First-principles data

PBEsol+DMFT run on NiSb₄Te₇ in P-3m1, P = 2 GPa finished: coefficient of the T-linear term in the electronic heat capacity = 20.14 mJ/(mol K²)
r2SCAN+rVV10 run on C10H14CdN4O4 in P-1 finished: phonon entropy S_ph(50 K) = 50 J/(mol K), phonon entropy S_ph(100 K) = 139 J/(mol K), phonon entropy S_ph(200 K) = 280 J/(mol K), phonon entropy S_ph(298 K) = 396 J/(mol K), phonon entropy S_ph(600 K) = 686 J/(mol K), phonon entropy S_ph(1000 K) = 983 J/(mol K)
r²SCAN run on Ir₆ZnGa₅ in Immm finished: hull distance = 0.0 meV/atom, E_coh = 5.32 eV atom⁻¹, DOS(E_F) = 0.15 per eV per atom, bare electronic specific heat coefficient γ = 4.2 mJ/(mol K²), ρ = 15.78 g/cc, formation enthalpy with spin-orbit coupling = -0.423 eV atom⁻¹
r²SCAN run on Ag in Fm-3m finished: hull distance = 0.0 meV/atom, E_coh = 2.87 eV atom⁻¹, DOS(E_F) = 0.26 per eV per atom, bare electronic specific heat coefficient γ = 0.61 mJ/(mol K²), ρ = 10.36 g/cc; vs measured: cohesive energy 284 kJ/mol (0 K), Sommerfeld coefficient 0.64 mJ/(mol K²) (below 3 K, from the heat capacity), density 10.49 g/cm³ (cubic)